C8H12Cl2CuN6 (P2_1/c); r2SCAN+rVV10; incompressibility: 16 GPa
Co3Rh5 (C2/m); PBEsol; incompressibility: 256 GPa
Zn2BeO3 (Cc); r2SCAN+rVV10; incompressibility: 172 GPa
Co7Ni (Fm-3m); r2SCAN; incompressibility: 212 GPa
Zr2FeNi3 (R-3m); r2SCAN; incompressibility: 158 GPa
CdGa2SnAs4 (I-42m); r2SCAN+rVV10; incompressibility: 65 GPa
Mn2CrSe4 (P-1); r2SCAN; incompressibility: 57 GPa
ScBiV2O8 (I-4m2); PET-OMAD-S (machine-learned potential); incompressibility: 132 GPa
C15 ZrMo2; revTPSS; incompressibility: 203 GPa; vs experiment: bulk modulus 200.4 GPa (longitudinal and transverse sound velocities)
La2ZnSi3 (Fmmm); r2SCAN; incompressibility: 88 GPa
KFePdO4 (P2/m); r2SCAN+U; incompressibility: 80 GPa
ordered Ta2.5Nb0.5Sb (P-4m2); r2SCAN; incompressibility: 196 GPa
SrGe2Te3 (P-3m1); PBEsol; incompressibility: 47 GPa
MoAs2 (C2/m), starting from the C2 structure; PET-OMAD-S (machine-learned potential); incompressibility: 144 GPa
Ag4SnSb (P4mm); r2SCAN; incompressibility: 78 GPa
CaNiGe2Si (I4mm); r2SCAN; incompressibility: 93 GPa
ScHgIn2 (P4/mmm); MACE-MPA-0 (machine-learned potential); incompressibility: 59 GPa
BaMo6O12 (R-3); r2SCAN; incompressibility: 110 GPa
MnVP2O7 (C2); r2SCAN+U; incompressibility: 131 GPa
Li2SiS3 (Cc); LC-ωPBE; incompressibility: 41 GPa
MgZrAu2Ga2 (P-6m2); r2SCAN; incompressibility: 106 GPa
Pd5PbAs (P4/mmm); PET-MAD-S 1.6 (machine-learned potential); incompressibility: 127 GPa
CeMn2Si2C (P4/mmm); r2SCAN; incompressibility: 123 GPa
YScRhZn (F-43m); r2SCAN; incompressibility: 98 GPa